1. PbTaSe2 in P63/mmc: DFT-HSE06 volume 24.2 Å³/atom; vs measured: PbTaSe2 (P-6m2): volume 23.96 Å³/atom (diffraction)
2. Pb2Be4S3Se3 in P3m1: DFT-PBEsol volume 20.6 Å³/atom
3. Na2LiMnF5 in Ima2: r2SCAN+U volume 12.4 Å³/atom
4. IrRhSb in Pnma: DFT-r2SCAN volume 16.1 Å³/atom
5. BiAu2AgBa4 in R-3m: DFT-r2SCAN volume 35.5 Å³/atom
6. Hg5Te4S in R3m: r2SCAN+rVV10 volume 32.8 Å³/atom
7. Al4Cu2Ti in R-3m: DFT-r2SCAN volume 14.9 Å³/atom
8. CoVO4 in C2/m: DFT-PBEsol volume 10.4 Å³/atom
9. NiMo2P in C2/m: DFT-r2SCAN volume 13.0 Å³/atom
10. SnCd6S3Se4 in Cm, under biaxial strain of +2% in the (001) plane: DFT-PBEsol volume 22.2 Å³/atom
11. rocksalt TaC, under biaxial strain of -2.4% in the (111) plane: rev-vdW-DF2 volume 10.7 Å³/atom; vs measured: unstrained TaC (Fm-3m): volume 11.04 Å³/atom (diffraction)
12. SnNi6V in P4/mmm: DFT-r2SCAN volume 11.7 Å³/atom
13. NiSr2F6 in P-3m1: DFT-PBEsol volume 12.4 Å³/atom
14. LaRbO2 in R-3m: r2SCANh volume 19.7 Å³/atom; vs measured: volume 19.82 Å³/atom (diffraction)
15. HfSiSe0.5S0.5 in P4/nmm, random alloy: r2SCAN+rVV10 volume 17.2 Å³/atom
16. Pd3AcLi2 in P6/mmm: DFT-r2SCAN volume 17.8 Å³/atom